- YPdGe2 (Immm): r2SCAN convex hull distance ΔE_hull 6 meV per atom, crystal binding energy relative to isolated atoms 4.79 eV per atom, DOS at the Fermi level 0.33 per eV per atom, Sommerfeld parameter γ from the bare DOS at E_F 3.12 mJ/(mol K²), ρ 7.33 g/cm3
- Ca4Ni3(CN)2C (C2/m, #12): r2SCAN convex hull distance ΔE_hull 72 meV per atom, crystal binding energy relative to isolated atoms 5.02 eV per atom, DOS at the Fermi level 0.40 per eV per atom, Sommerfeld parameter γ from the bare DOS at E_F 11.3 mJ/(mol K²), ρ 3.74 g/cm3
- ScZrRuAg (P4mm, #99): r2SCAN convex hull distance ΔE_hull 68 meV per atom, crystal binding energy relative to isolated atoms 5.15 eV per atom, DOS at the Fermi level 0.85 per eV per atom, Sommerfeld parameter γ from the bare DOS at E_F 8.00 mJ/(mol K²), ρ 7.73 g/cm3
- Zn9Ga2Al (P4/mmm): r2SCAN convex hull distance ΔE_hull 56 meV per atom, crystal binding energy relative to isolated atoms 1.82 eV per atom, DOS at the Fermi level 0.30 per eV per atom, Sommerfeld parameter γ from the bare DOS at E_F 8.4 mJ/(mol K²), ρ 6.97 g/cm3
- CuInTiSe3 (P21/m): r2SCAN convex hull distance ΔE_hull 70 meV per atom, crystal binding energy relative to isolated atoms 3.90 eV per atom, DOS at the Fermi level 0.04 per eV per atom, Sommerfeld parameter γ from the bare DOS at E_F 0.60 mJ/(mol K²), ρ 5.69 g/cm3
- ordered HfTa0.5Nb0.5Si (Immm, #71): PBEsol+DMFT γ 3.282 mJ/(mol K²)
- La2CuSn3 (Fmmm, #69): r2SCAN convex hull distance ΔE_hull 27 meV per atom, crystal binding energy relative to isolated atoms 4.29 eV per atom, DOS at the Fermi level 0.36 per eV per atom, Sommerfeld parameter γ from the bare DOS at E_F 5.16 mJ/(mol K²), ρ 7.04 g/cm3, heat of formation with spin-orbit effects included -0.700 eV per atom
- Ta5Si3B (P6_3/mcm, #193): r2SCAN convex hull distance ΔE_hull 10 meV per atom, crystal binding energy relative to isolated atoms 7.34 eV per atom, DOS at the Fermi level 0.39 per eV per atom, Sommerfeld parameter γ from the bare DOS at E_F 8.37 mJ/(mol K²), ρ 12.69 g/cm3, heat of formation with spin-orbit effects included -0.680 eV per atom
- Ba2CuPO (P2_1/m, #11): r2SCAN entropy of lattice vibrations at 50 K 24.0 J/(mol K), entropy of lattice vibrations at 100 K 68.5 J/(mol K), entropy of lattice vibrations at 200 K 136.5 J/(mol K), entropy of lattice vibrations at 298 K 182.0 J/(mol K), entropy of lattice vibrations at 600 K 266.5 J/(mol K), entropy of lattice vibrations at 1000 K 329.5 J/(mol K)
- Nd2Co12P7 (P-6, #174): r2SCAN convex hull distance ΔE_hull 0.0 meV per atom, DOS at the Fermi level 0.38 per eV per atom, Sommerfeld parameter γ from the bare DOS at E_F 18.7 mJ/(mol K²), ρ 7.83 g/cm3, net magnetisation without the 4f contribution 9.36 μB per formula unit
- Ca2MgNBi (P4/mmm, #123): PBEsol frequency of the lowest Γ-point optical mode (negative values denote imaginary frequencies) 86.75 cm^-1, isotropically averaged linear thermal expansion coefficient (TEC) at 300 K 13.73 ppm/°C, linear thermal expansion coefficient perpendicular to the c axis at 300 K 14.11 ppm/°C, c-axis coefficient of thermal expansion (CTE) at 300 K 12.97 ppm/°C, Grüneisen parameter at 300 K 1.460, C_p at 300 K 114.80 J/(mol K)
- TaZn2Ga4 (I4/mmm): r2SCAN convex hull distance ΔE_hull 26 meV per atom, crystal binding energy relative to isolated atoms 3.29 eV per atom, DOS at the Fermi level 0.34 per eV per atom, Sommerfeld parameter γ from the bare DOS at E_F 5.60 mJ/(mol K²), ρ 8.38 g/cm3, heat of formation with spin-orbit effects included -0.111 eV per atom
- Ca3Ni7In2 (R-3m, #166): r2SCAN convex hull distance ΔE_hull 98 meV per atom, crystal binding energy relative to isolated atoms 3.77 eV per atom, DOS at the Fermi level 0.77 per eV per atom, Sommerfeld parameter γ from the bare DOS at E_F 21.7 mJ/(mol K²), ρ 6.45 g/cm3
- A-type lutetium sesquioxide (Lu2O3) (P-3m1, #164): r2SCAN constant-volume heat capacity at 50 K 23.0 J/(mol K), constant-volume heat capacity at 100 K 49.0 J/(mol K), constant-volume heat capacity at 200 K 83.5 J/(mol K), constant-volume heat capacity at 298 K 101.0 J/(mol K), constant-volume heat capacity at 600 K 117.5 J/(mol K), constant-volume heat capacity at 1000 K 122.0 J/(mol K) [measured: Lu2O3 (Ia-3): heat capacity 101.8 J/(mol K) (298.15 K, evaluated compilation)]
- Li2Pd3Al (P-3m1, #164): r2SCAN convex hull distance ΔE_hull 0.0 meV per atom, crystal binding energy relative to isolated atoms 3.88 eV per atom, DOS at the Fermi level 0.16 per eV per atom, Sommerfeld parameter γ from the bare DOS at E_F 2.28 mJ/(mol K²), ρ 7.55 g/cm3
- Nb2Ir3Co3 (P-6m2), on the lattice of Mo2Ir3Co3: PBEsol+DMFT γ 19.136 mJ/(mol K²)
- La2FePdN (P4/mmm): r2SCAN convex hull distance ΔE_hull 101 meV per atom, crystal binding energy relative to isolated atoms 5.13 eV per atom, DOS at the Fermi level 0.66 per eV per atom, Sommerfeld parameter γ from the bare DOS at E_F 7.80 mJ/(mol K²), ρ 7.44 g/cm3
- Sc2Pt5Si3 (Cmc2_1, #36): r2SCAN convex hull distance ΔE_hull 76 meV per atom, crystal binding energy relative to isolated atoms 6.09 eV per atom, DOS at the Fermi level 0.38 per eV per atom, Sommerfeld parameter γ from the bare DOS at E_F 8.9 mJ/(mol K²), ρ 12.08 g/cm3, heat of formation with spin-orbit effects included -1.029 eV per atom
- Co2Ni (I4_1/amd, #141): PBEsol+DMFT γ 66.54 mJ/(mol K²)
- LaNiSnSi (Cmcm), +5.4% shear strain between [100] and [010]: PBEsol+DMFT γ 3.972 mJ/(mol K²)
- TiNbAu (P4/nmm, #129): r2SCAN convex hull distance ΔE_hull 8 meV per atom, crystal binding energy relative to isolated atoms 5.16 eV per atom, DOS at the Fermi level 0.87 per eV per atom, Sommerfeld parameter γ from the bare DOS at E_F 6.12 mJ/(mol K²), ρ 10.85 g/cm3, heat of formation with spin-orbit effects included -0.335 eV per atom
- Mg2YAg (F-43m): r2SCAN frequency of the lowest Γ-point optical mode (negative values denote imaginary frequencies) 102.8 cm^-1, isotropically averaged linear thermal expansion coefficient (TEC) at 300 K 18.11 ppm/°C, Grüneisen parameter at 300 K 1.676, C_p at 300 K 98.56 J/(mol K), third-law entropy at 298.15 K 149.52 J/(mol K)
- NiPt2Ag (R-3m): r2SCAN convex hull distance ΔE_hull 20 meV per atom, crystal binding energy relative to isolated atoms 4.81 eV per atom, DOS at the Fermi level 0.66 per eV per atom, Sommerfeld parameter γ from the bare DOS at E_F 6.28 mJ/(mol K²), ρ 15.64 g/cm3, heat of formation with spin-orbit effects included -0.073 eV per atom
- AgZnAl2 (R-3m, #166): r2SCAN convex hull distance ΔE_hull 28 meV per atom, crystal binding energy relative to isolated atoms 2.88 eV per atom, DOS at the Fermi level 0.26 per eV per atom, Sommerfeld parameter γ from the bare DOS at E_F 2.44 mJ/(mol K²), ρ 5.91 g/cm3